Simulation summary

Within DFT-PBEsol, MgGeP2 [I-42d] is found to have a mean linear thermal expansivity at room temperature of 3.021 ppm/K, a macroscopic Grüneisen parameter at room temperature of 0.372, a constant-pressure heat capacity at room temperature of 87.32 J/(mol K) and a S_298.15 of 105.44 J/(mol K). Within PBEsol+DMFT, Ni2Se [Cmcm] (+2% uniaxial strain along [001]) is found to have a γ of 13.128 mJ/(mol K²). Within PBEsol+DMFT, TiTe2 [P63mc] is found to have a γ of 4.608 mJ/(mol K²). Within r²SCAN+U, GaAlVF₆ [P312] is found to have a vibrational entropy at 50 K of 30.6 J/(mol K), a vibrational entropy at 100 K of 75.6 J/(mol K), a vibrational entropy at 200 K of 159.3 J/(mol K), a vibrational entropy at 298 K of 226.8 J/(mol K), a vibrational entropy at 600 K of 367.2 J/(mol K) and a vibrational entropy at 1000 K of 478.8 J/(mol K). Within r²SCAN+rVV10, amorphous As31Se58Te11 (remark: a learned potential made the glass) is found to have a vibrational entropy S_vib at room temperature of 5.24 k_B per atom and a ZPVE of 24.6 meV atom⁻¹. In experiments on NbO (Pm-3m), the cohesive energy is 7.3 eV per atom (heat of atomization of crystalline solid), the Sommerfeld coefficient is 2.48 mJ/(mol K²) (ordered defect NaCl) and the density is 7.3 g/cm³ (X-ray). NbO [Pm-3m] was studied in DFT-r2SCAN, where its distance to the convex hull equals 0.0 meV atom⁻¹, its E_coh per atom equals 6.85 eV/atom, its DOS at the Fermi level equals 0.35 per eV per atom, its bare electronic specific heat coefficient γ equals 1.64 mJ/(mol K²) and its D_calc equals 7.23 g/cm3. Experimentally, MgCl2 (R-3m) has a heat capacity of 71.38 J/(mol K) (chloromagnesite, 298 K). Within r²SCAN+rVV10, α-MgCl₂ is found to have a Cv (T = 50 K) of 14.4 J/(mol K), a Cv (T = 100 K) of 39.3 J/(mol K), a Cv (T = 200 K) of 61.8 J/(mol K), a Cv (T = 298 K) of 68.4 J/(mol K), a Cv (T = 600 K) of 73.2 J/(mol K) and a Cv (T = 1000 K) of 74.1 J/(mol K). Within PBEsol+DMFT, CoNi₂InSb [P-6m2] is found to have a γ of 17.180 mJ/(mol K²). Measurements on SrO (Fm-3m) find a linear thermal expansion coefficient of 13.7 10⁻⁶/K (295 K, compiled room-temperature measurements), a Grüneisen parameter of 1.74, a bulk modulus of 91 GPa (NaCl type, mean cation polyhedral modulus, equals crystal's by symmetry) and a heat capacity of 45 J/(mol K) (298 K). rock-salt SrO [Fm-3m] was studied in first-order quasi-harmonic phonons in HSE06 (with r²SCAN's k-mesh correction), where its α_L (directional avg., 300 K, HSE06) equals 13.1 ppm/K, its average linear CTE (300–1000 K, HSE06) equals 14.0 ppm/K, its average Grüneisen parameter at room temperature (HSE06) equals 1.64, its isochoric temperature derivative of pressure at room temperature from the HSE06 hybrid functional equals 3.56 MPa/K, its Reuss bound on the bulk modulus at room temperature calculated with the HSE06 hybrid functional equals 87.8 GPa and its constant-pressure heat capacity C_p at room temperature (HSE06) equals 45.8 J/(mol K). Within DFT-r2SCAN, MnNi₄Al [C2/m] is found to have a distance to the convex hull of 88 meV atom⁻¹, an E_coh per atom of 4.53 eV/atom, a DOS at the Fermi level of 0.58 per eV per atom, a bare electronic specific heat coefficient γ of 8.22 mJ/(mol K²) and a D_calc of 7.74 g/cm3. Within DFT-r2SCAN, BaNiSi₃ [I4mm] is found to have a distance to the convex hull of 107 meV atom⁻¹, an E_coh per atom of 4.50 eV/atom, a DOS at the Fermi level of 0.36 per eV per atom, a bare electronic specific heat coefficient γ of 4.25 mJ/(mol K²) and a D_calc of 5.03 g/cm3. In the lab, MgCu2 (Fd-3m) shows a Sommerfeld coefficient of 3.12 mJ/(mol K²) (from the heat capacity). MgCu2 [Fd-3m] was studied in DFT-r2SCAN, where its λ equals 0.25, its relative contribution of the three lowest phonon branches to λ equals 32 %, its superconducting T_c equals 0.00 K, its superconducting Tc from anisotropic theory equals 0.00 K, its renormalized Sommerfeld coefficient γ_0(1 + λ_ep) equals 3.3 mJ/(K² mol of formula units) and its spin-summed density of states at the Fermi energy equals 0.37 per eV per atom. Y₆Fe₃Ni [P-6m2] (double counting: fixed, bands: pbesol, kelvin: 600) was studied in PBEsol+DMFT at 600 K with a fixed double counting, where its DMFT magnetic-ion character of the band-edge states (lesser of the two edge values, 0 if there is no gap or a broad band defines it) equals 0.00 % and its electronic heat capacity coefficient by DMFT equals 87 mJ/(mol K²). The (11-20) surface of TaTi2O6 [P-31m] (5.0 Å film) was studied in PBEsol+DMFT, where its γ equals 33.003 mJ/(mol K²). Within r²SCAN+rVV10, KTl2Sb [Cmcm] is found to have a distance to the convex hull of 20 meV atom⁻¹, an E_coh per atom of 2.37 eV/atom, a DOS at the Fermi level of 0.19 per eV per atom, a bare electronic specific heat coefficient γ of 1.80 mJ/(mol K²), a D_calc of 7.01 g/cm3 and a formation energy with SOC of -0.263 eV/atom. Within a learned potential, harmonic, at constant volume, without any electrons' part, on a structure that the potential relaxed and DFT didn't, MnAl7Nb8O31F [Pm] (element: F) is found to have a harmonic vibrational heat capacity at T = 298 K using a machine-learning force field (MLFF) of 840 J/(mol K).